First-principles data

DFT-PBEsol predicts that the tin sulfide Sn<sub>5</sub>S<sub>6</sub> (C2/m) has a mean atomic volume of 23.9 Å³/atom. DFT-r2SCAN predicts that the platinum tin boride Pt<sub>6</sub>Sn<sub>2</sub>B (C2/m) has a mean atomic volume of 16.1 Å³/atom. DFT-r2SCAN gives intermetallic Ba<sub>5</sub>Au<sub>2</sub>Zn<sub>5</sub> (C2/m) a mean atomic volume of 32.3 Å³/atom. MS-B86bl gives intermetallic Pd<sub>2</sub>PtSn (P4/mmm) (under biaxial strain of -4.5% in the (001) plane) a mean atomic volume of 15.2 Å³/atom. DFT-PBEsol predicts that the calcium aluminum gallium oxide CaAl<sub>2</sub>Ga<sub>2</sub>O<sub>7</sub> (P-1) has a mean atomic volume of 13.0 Å³/atom. TPSS gives PbSiAs<sub>2</sub> (I-42d) a mean atomic volume of 24.8 Å³/atom. DFT-r2SCAN gives the yttrium rhodium silicide Y<sub>4</sub>Rh<sub>9</sub>Si<sub>5</sub> (R-3m) a mean atomic volume of 16.3 Å³/atom. PBEsol+U predicts that the calcium titanium oxide Ca<sub>2</sub>TiO<sub>4</sub> (I4/mmm) has a mean atomic volume of 12.5 Å³/atom. DFT-HSE06 gives Al<sub>2</sub>Si<sub>2</sub>O<sub>7</sub> (P2<sub>1</sub>/c) a mean atomic volume of 10.4 Å³/atom. DFT-r2SCAN gives TaP (P63mc) a mean atomic volume of 19.6 Å³/atom. HSE12s gives Sc6AlN7 (Immm) (-0.8% biaxial strain in the (001) plane) a mean atomic volume of 10.7 Å³/atom. r2SCANh predicts that the lithium calcium osmium oxide LiCa<sub>3</sub>OsO<sub>6</sub> (R-3c) has a mean atomic volume of 12.0 Å³/atom. Experimentally, it has a volume of 12.17 Å³/atom (290 K, diffraction). DFT-r2SCAN gives ZrWB2 (Amm2) a mean atomic volume of 11.7 Å³/atom. r2SCAN+U gives the potassium neptunium tin chloride K<sub>2</sub>NpSnCl<sub>8</sub> (P2/m) a mean atomic volume of 33.7 Å³/atom. DFT (LDA) predicts that ZnSc2SnN4 (I-4) has a mean atomic volume of 13.4 Å³/atom. DFT-PBEsol predicts that the strontium scandium antimonide SrScSb (P4/nmm) has a mean atomic volume of 29.1 Å³/atom. r2SCAN+rVV10 predicts that the cesium strontium samarium chloride CsSrSmCl<sub>6</sub> (P-31c) has a mean atomic volume of 36.9 Å³/atom. DFT-r2SCAN gives Rb<sub>5</sub>Np<sub>2</sub>O<sub>8</sub>(O<sub>2</sub>)<sub>2</sub> (C2/m) a mean atomic volume of 19.8 Å³/atom. SOGGA gives SrGaSiH (P3m1) (under biaxial strain of +1.2% in the (10-10) plane) a mean atomic volume of 18.1 Å³/atom. Experiment gives unstrained SrGaSiH (P3m1) a volume of 19.00 Å³/atom (diffraction). r2SCAN+rVV10 gives antimony sulfobromide (Pnma) a mean atomic volume of 26.8 Å³/atom. As measured, SbSBr (Pnma) has a volume of 26.75 Å³/atom (diffraction). r2SCAN+rVV10 gives SrSnBi (Cm) a mean atomic volume of 33.4 Å³/atom. DFT-r2SCAN predicts that intermetallic ScNiPdGa (F-43m) has a mean atomic volume of 14.7 Å³/atom. DFT-r2SCAN gives Ca<sub>3</sub>BeN<sub>2</sub>O (P4/mmm) a mean atomic volume of 14.3 Å³/atom. r2SCAN+D3(BJ) gives SrGaN (P4/nmm) (-2% uniaxial strain along [100]) a mean atomic volume of 18.2 Å³/atom. DFT-HSE06 gives YLuAu6 (Pmm2) (+1.5% uniaxial strain along [001]) a mean atomic volume of 19.6 Å³/atom. r2SCAN+U predicts that NiCo2Mn3(PO4)6 (P1) has a mean atomic volume of 11.5 Å³/atom. DFT-r2SCAN gives intermetallic ScTi<sub>3</sub>Pd<sub>12</sub> (P4/mmm) a mean atomic volume of 15.0 Å³/atom. DFT (LDA) predicts that the cadmium zinc sulfide CdZn<sub>2</sub>S<sub>3</sub> (Cc) has a mean atomic volume of 20.5 Å³/atom. DFT-HSE06 predicts that intermetallic Pd<sub>8</sub>Sn<sub>3</sub> (C2/m) has a mean atomic volume of 16.2 Å³/atom. r2SCAN+rVV10 predicts that SnSiO<sub>4</sub> (C2) has a mean atomic volume of 12.5 Å³/atom. DFT-PBEsol predicts that TiTa3V2N6 (R32) has a mean atomic volume of 9.6 Å³/atom. r2SCAN+rVV10 predicts that (H<sub>3</sub>O)Br·2H<sub>2</sub>O (P1) has a mean atomic volume of 10.2 Å³/atom.